Simulation summary

LaNiO3 (space group R-3c), Ti_{Ni}, substitution level 1/8; HSE06 (remark: doubtful); cell spin magnetic moment 4 Bohr magnetons; largest local magnetic moment (spin contribution) 1.611 Bohr magnetons
ScRu3Al2 (space group Cmmm); r2SCAN; average QTAIM charge of Sc 1.50 e; average QTAIM charge of Ru -1.73 e; average QTAIM charge of Al 1.84 e
HfScLiCuSn4 (space group Pmm2); PET-OMat-S (machine-learned potential); lowest zone-centre optic mode frequency (negative when imaginary) 56.92 cm^-1
MoP2 (molybdenum diphosphide) (space group Cmc2_1); r2SCAN; Mo 4d orbital occupancy per atom 5.5; EF-referenced center of mass of the occupied Mo 4d partial DOS -3.12 eV; P 3p orbital occupancy per atom 3.4; EF-referenced center of mass of the occupied P 3p partial DOS -4.48 eV
Sr2ZrO2S2 (space group I4/mmm); r2SCAN; conduction-band effective mass 0.96 mₑ
Bi2O2Se (bismuth oxyselenide) (space group I4/mmm), -2.4% [100] uniaxial strain; PBEsol; cell volume per atom 18.1 Å3/atom [expt.: unstrained Bi2O2Se (I4/mmm): volume 18.49 Å³/atom (diffraction)]
C22H22MnN8O6S2 (space group P-1); r²SCAN+rVV10; elastic stiffness constant C24 2.6 GPa; elastic stiffness constant C25 -1.8 GPa; elastic stiffness constant C26 4.5 GPa; elastic stiffness constant C34 -0.3 GPa; elastic stiffness constant C35 2.4 GPa; elastic stiffness constant C36 -0.2 GPa
Ge2P2S6 (space group P2_1/c); r2SCAN; elastic stiffness constant C46 -2.3 GPa
NiAs-type RhBi; r2SCAN; unscreened Drude plasma energy 6.44 eV; minimum principal-axis bare plasma energy ħω_p,min 5.62 eV; lowest volume plasmon energy Ep 16.36 eV; −Re(ε)/Im(ε) at a wavelength of 633 nm 0.46; solar energy absorption of an opaque layer 37 %; luminous transmittance T_lum for a 10 nm thin film 36 %
Ba4Te3S (space group P2/c); r²SCAN+rVV10; closest Ba–S contact distance 3.28 Å; closest Ba–Te contact distance 3.40 Å
a-La2Si2O7, Pt_{Si}, site-mean value, Fermi energy at the valence band edge, chemical potentials set by face-centered cubic platinum and by elemental silicon; r2SCAN (remark: the same calculation in HSE06 failed its lab check; a learned potential made the glass); defect formation energy E_f in the +1 charge state 8.36 eV; defect formation energy E_f in the 0 charge state 8.91 eV; defect formation energy E_f in the -1 charge state 10.24 eV; defect formation energy E_f in the -2 charge state 12.11 eV; defect formation energy E_f in the -3 charge state 15.36 eV; defect formation energy E_f in the -4 charge state 18.18 eV
Fe5Pt (space group Cmmm); r2SCAN; imaginary part of the dielectric constant due to interband transitions at 3 eV 14; imaginary part of the dielectric constant due to interband transitions at 5 eV 5.8